a-O-Hf (33.3 at.% Hf, balance O), Ru substituting for Hf by HSE (remark: this method missed its lab check; a learned potential made the glass; only 3 of 6 sites gave a value) -> standard deviation over sites of the vertical level above valence band (charge +1 to +2) 0.29 eV
rhombohedral CaLa₂Al₉ in R3̄m by r²SCAN -> shear modulus 31.1 GPa, Young's modulus 81.0 GPa, Poisson ratio 0.30, density 3.69 g/cm³, hydrostatic bulk modulus 67.9 GPa, universal anisotropy index 1.4
orthorhombic MoPt₂Co in Cmcm by r²SCAN -> net magnetic moment 0.45 μB/atom
AuCrO4 in P21/m by r2SCAN+U -> volume 14.6 Å³/atom
LaRhAgSn2 in P4/nmm by r²SCAN -> colour CIELAB (L*) 73, colour CIELAB (a*) -1, colour CIELAB (b*) 6, colour CIELAB (C*) 6
BaAg2Br8 in I422 by PET-MAD-S 1.6 (machine-learned potential) (remark: doubtful: it relaxed to a cell whose proportions differ from the given one's by over 8%) -> volume 34.0 Å³/atom
CaMoO₄(001)/TiO₂(112) [I4₁/amd] junction by r2SCAN+rVV10 with HSE06 band edges -> valence offset (film less substrate) -0.781 eV, conduction offset (film less substrate) 0.446 eV
trigonal Mg₂Zn in P3̄ by r²SCAN -> net magnetic moment 0.00 μB/atom
InSe(0001) [P6̄m2] covered by Bi₂Se₃(0001) by r2SCAN+rVV10 -> work of separation 0.275 J/m², shortest distance across 3.75 Å, interface dipole -0.0339 eV
orthorhombic Mg₈PdAu₂ (001) surface in Immm, 18.7 Å slab by r²SCAN -> work function 3.86 eV
monoclinic ordered GaTe₀.₂₅S₀.₇₅ in Pm, ordering with P1 symmetry, 39% of pairs unlike by PBEsol+D3(BJ) -> calculated band gap 0.92 eV
tetragonal ordered Hg₀.₅Zn₀.₅O in I4̄2d by r²SCAN (remark: has imaginary modes) -> most imaginary phonon frequency -20 cm-1
monoclinic Ag₆InGa₅ in C2/m by r²SCAN -> interband ε2 (0.5 eV) 56, interband ε2 (0.75 eV) 47, interband ε2 (1 eV) 37, interband ε2 (1.25 eV) 32, interband ε2 (1.5 eV) 26, interband ε2 (2 eV) 16
orthorhombic TiWMoCo in Imm2 by PBEsol+DMFT -> largest lasting moment of a d shell in the paramagnet 0.477 μB, largest instantaneous moment of a d shell 1.728 μB, mass enhancement of the quasiparticles 1.422
CdSiBr6 in R-3 by SevenNet-l3i5 (machine-learned potential) -> volume 28.5 Å³/atom
orthorhombic ZnGeN₂ by rev-vdW-DF2 -> volume 11.5 Å³/atom; vs lab value: volume = 11.40 Å³/atom (diffraction)